formula & method & cell volume V [Å³] \\
\hline
Fe2SiO4 (Fd-3m, Z = 8, 296 K, diffraction) & experiment & 558.7 \\
Ba2CoAg2(SeO)2 (I4/mmm, Z = 2, 298 K, powder X-ray diffraction) & experiment & 357.4 \\
CeIn3 (Pm-3m, Z = 1, diffraction) & experiment & 103.2 \\
C8H8N4O2S (Cc, Z = 4, 293 K, diffraction) & experiment & 1015 \\
Co4GeNb9 (I4/mcm, 56 atoms per cell, diffraction) & experiment & 888.9 \\
Fe2GeO4 (Fd-3m, Z = 8, 8 K, synchrotron X-ray powder diffraction) & experiment & 593.8 \\
Gd (P63/mmc, 2 atoms per cell, 293 K) & experiment & 66.32 \\
PuGe2 (ThSi2 type, I41/amd, 12 atoms per cell, Ge-rich) & experiment & 232.4 \\
LaAlO3 (perovskite, R-3c, Z = 6, melt-synthesized, hexagonal axes, XRD) & experiment & 327.1 \\
BaHCl (P4/nmm, Z = 2, diffraction) & experiment & 139.7 \\
Be3Al2Si6O18 (beryl, P6/mcc, 58 atoms per cell) & experiment & 679.7 \\
MgAl2S4 (Pnma, Z = 4, diffraction) & experiment & 534.8 \\